Computed values

niobium sulfide Nb14S5 (Pnma, no. 62) by r2SCAN → heat capacity Cv at 50 K 82 J/(mol K), heat capacity Cv at 100 K 245 J/(mol K), heat capacity Cv at 200 K 386 J/(mol K), heat capacity Cv at 298 K 429 J/(mol K), heat capacity Cv at 600 K 462 J/(mol K), heat capacity Cv at 1000 K 469 J/(mol K)
tungsten iron germanide WFe4Ge (Imma, no. 74) by r2SCAN → energy above the convex hull 103 meV per atom, cohesive energy 5.04 eV/atom, DOS(EF) 0.50 per eV per atom, bare linear specific-heat coefficient γb 7.02 mJ/(mol K²), theoretical density 10.47 g/cc, heat of formation with spin-orbit effects included 0.052 eV/atom
Ba2Mn2OSe2F2 (I4/mmm, no. 139) by r2SCAN → heat capacity Cv at 50 K 72.0 J/(mol K), heat capacity Cv at 100 K 144.0 J/(mol K), heat capacity Cv at 200 K 195.3 J/(mol K), heat capacity Cv at 298 K 209.7 J/(mol K), heat capacity Cv at 600 K 220.5 J/(mol K), heat capacity Cv at 1000 K 223.2 J/(mol K)
Ca2InSbP (P2_1/m, no. 11) by r2SCAN+rVV10 → energy above the convex hull 86 meV per atom, cohesive energy 3.62 eV/atom, DOS(EF) 0.16 per eV per atom, bare linear specific-heat coefficient γb 1.85 mJ/(mol K²), theoretical density 4.39 g/cc, heat of formation with spin-orbit effects included -0.940 eV/atom
LaRhAl4 intermetallic (Cmcm, no. 63) by r2SCAN → energy above the convex hull 52 meV per atom, cohesive energy 4.66 eV/atom, DOS(EF) 0.33 per eV per atom, bare linear specific-heat coefficient γb 4.62 mJ/(mol K²), theoretical density 5.01 g/cc
Heusler Co2TiSn (Fm-3m, no. 225) by r2SCAN → energy above the convex hull 0.0 meV per atom, cohesive energy 4.72 eV/atom, DOS(EF) 0.21 per eV per atom, bare linear specific-heat coefficient γb 2.00 mJ/(mol K²), theoretical density 8.50 g/cc, heat of formation with spin-orbit effects included -0.372 eV/atom; vs lab value: density = 8.49 g/cm³ (AlCu2Mn type, X-ray density), formation enthalpy = -154 kJ/mol (powder, 298 K, high-temperature direct synthesis calorimetry)
Sr2Pd3Au intermetallic (R-3m, no. 166) by r2SCAN → energy above the convex hull 0.0 meV per atom, cohesive energy 3.92 eV/atom, DOS(EF) 0.40 per eV per atom, bare linear specific-heat coefficient γb 5.58 mJ/(mol K²), theoretical density 9.19 g/cc, heat of formation with spin-orbit effects included -0.702 eV/atom
Y4BiSeS2 (P2/m, no. 10) by r2SCAN → energy above the convex hull 53 meV per atom, cohesive energy 5.27 eV/atom, DOS(EF) 0.35 per eV per atom, bare linear specific-heat coefficient γb 6.48 mJ/(mol K²), theoretical density 6.04 g/cc, heat of formation with spin-orbit effects included -1.867 eV/atom
orthorhombic iron ditelluride (FeTe2), P = 4.5 GPa by PBEsol → lowest ω_opt(Γ) (< 0 if imaginary) 116.8 cm⁻¹, αV/3 (300 K) 7.416 ppm/°C, heat-capacity-weighted average of the mode Grüneisen parameters at 300 K 1.502, Cp (300 K) 70.23 J/(mol K), entropy at 298.15 K 89.76 J/(mol K); vs lab value: FeTe2 (Pnnm) at ambient pressure: heat capacity = 73.65 J/(mol K) (298.15 K, calorimetry), standard entropy = 23.95 cal/(mol K) (298 K)
α-Fe6Ga5 by r2SCAN → energy above the convex hull 10 meV per atom, cohesive energy 3.94 eV/atom, DOS(EF) 0.41 per eV per atom, bare linear specific-heat coefficient γb 10.6 mJ/(mol K²), theoretical density 7.85 g/cc
3R-niobium(IV) sulfide (NbS2), +1% biaxial strain parallel to (0001) by PBEsol+DMFT → coefficient of the T-linear term in the electronic heat capacity 7.956 mJ/(mol K²); vs lab value: unstrained NbS2 (phase not stated): Sommerfeld coefficient = 10.71 mJ/(mol K²)
RuCo8 intermetallic (I4/mmm, no. 139), lattice parameters set to RuIr8 values by PBEsol+DMFT → coefficient of the T-linear term in the electronic heat capacity 618.39 mJ/(mol K²)
As30Ge30Te28Se12 glass by r2SCAN+rVV10 (remark: a learned potential made the glass) → lattice vibrational entropy at 300 K 4.99 k_B per atom, vibrational zero-point energy 25.4 meV per atom
NiPdAg4 intermetallic (Pmmm, no. 47) by PBEsol+DMFT → coefficient of the T-linear term in the electronic heat capacity 10.938 mJ/(mol K²)
RhPtAl intermetallic (Pnma, no. 62) by r2SCAN → energy above the convex hull 9 meV per atom, cohesive energy 5.74 eV/atom, DOS(EF) 0.53 per eV per atom, bare linear specific-heat coefficient γb 3.72 mJ/(mol K²), theoretical density 12.83 g/cc, heat of formation with spin-orbit effects included -0.822 eV/atom
SrPd2PtAs (P4/nmm) by r2SCAN → energy above the convex hull 0.0 meV per atom, cohesive energy 4.49 eV/atom, DOS(EF) 0.49 per eV per atom, bare linear specific-heat coefficient γb 5.75 mJ/(mol K²), theoretical density 9.68 g/cc, heat of formation with spin-orbit effects included -0.761 eV/atom